Within r²SCAN+rVV10, RbPbCl$_3$ in Cmcm is found to have an atomic volume of 31 Å3/atom. Within r²SCAN with HSE06 band edges, substitutional Al on the Si site (AlSi) in burpalite (Na$_2$CaZrSi$_2$O$_7$F$_2$) (site 4e, (x, y, z) = (0.35, 0.62, 0.83), μ limit with the lowest defect E$_{form}$) (remark: further charges may be stable) is found to have a formation energy with the Fermi level at midgap of 0.17 eV. Rb$_2$HgB$_9$Se$_9$ in P$\bar{1}$ was studied in r²SCAN, where its shear modulus of elasticity equals 4.5 GPa, its Young modulus equals 12.1 GPa, its Poisson ratio (ν) equals 0.34, its crystal density equals 3.81 g/cm³, its bulk modulus equals 10.4 GPa and its elastic anisotropy (universal index) equals 3.6. NiPtRu$_6$ in P4/nmm was studied in PBEsol+DMFT, where its largest persistent d-electron local moment in the paramagnet equals 0.248 μ_B, its maximum short-time (τ = 0) d-shell moment equals 1.605 μ_B and its quasiparticle mass enhancement factor m*/m$_b$ equals 1.287. Tl4PbTe3 in I4/mcm was studied in rev-vdW-DF2, where its calculated smallest direct band-gap energy E$_g$,dir equals 0.10 eV. Experiment gives it a band gap of 0.19 eV (tetragonal, single crystal, ellipsometry / UV-vis diffuse reflectance). Within r²SCAN, LiEuCu$_2$F$_8$ in I422 is found to have a magnetic moment at the Eu site of 5.94 μ_B, a magnetic moment at the Cu site of 0.76 μ_B and a magnetic moment at the F site of 0.05 μ_B. Within B3LYP, RbNaMgO$_2$ in C2/c (-1.5% biaxial strain parallel to (001)) is found to have a calculated minimum direct band gap of 4.612 eV, a total energy per atom referenced to zero strain of 2.399 meV per atom and an average in-plane stress (σ$_{xx}$ + σ$_{yy}$)/2 (tensile > 0) of -1.496 GPa. Within r²SCAN+U shifted to the HSE06 gap, MnGa2MoO6 in C2/c is found to have a n(0) of 2.07, a clamped-ion dielectric permittivity ε(∞) of 4.28, an index of refraction at 589 nm of 2.26, a zero-frequency electronic birefringence Δn(0) of 0.188, an optical birefringence at 589 nm of 0.487 and an E$_{onset}$ (direct absorption, α = 1/μm) of 2.03 eV.